Simulation summary

La₂Si₂O in Pmmn | r²SCAN | ΔEf -1.67 eV/atom
Ni3TeO6 in R3 | rVV10 | ΔEf -0.98 eV/atom [experiment: formation enthalpy = -1265 kJ/mol (powder, 298 K, transpiration vapour pressure)]
CoPdCu6 in Fm-3m | r²SCAN | ΔEf 0.03 eV/atom
Sr₅P₄ in Cmce | r²SCAN+rVV10 | ΔEf -1.30 eV/atom
BeZnGe₂As₄ in I-42m | vdW-DF3-opt2 (remark: doubtful: it includes the strain energy of another functional's geometry) | ΔEf -0.13 eV/atom
NiRhCu₆ in Amm2 | r²SCAN | ΔEf 0.04 eV/atom
SrPd2Al10 in Cmcm | r²SCAN | ΔEf -0.39 eV/atom
TlCaSbI₆ in P312 | r²SCAN+rVV10 | ΔEf -0.91 eV/atom
LaCuCoP₂ in I-4m2 | HSE06 (remark: doubtful: it includes the strain energy of another functional's geometry) | ΔEf -0.75 eV/atom
Ba₄OSe₃ in Pmm2 | r²SCAN+rVV10 | ΔEf -2.38 eV/atom
CaCu₂S₂ in I4₁/amd | r²SCAN | ΔEf -1.05 eV/atom
Zr₄RhIr₂ in R-3m | r²SCAN | ΔEf -0.80 eV/atom
ZrCoNi₂P in F-43m | r²SCAN+rVV10 | ΔEf -0.63 eV/atom
La₃Ni₂Pd₂Si₄ in Immm | r²SCAN | ΔEf -0.85 eV/atom
Ag₄Al₃ in C2/m | r²SCAN | ΔEf -0.03 eV/atom
Mg2Au2Ga in Fdd2 | PBEsol | ΔEf -0.43 eV/atom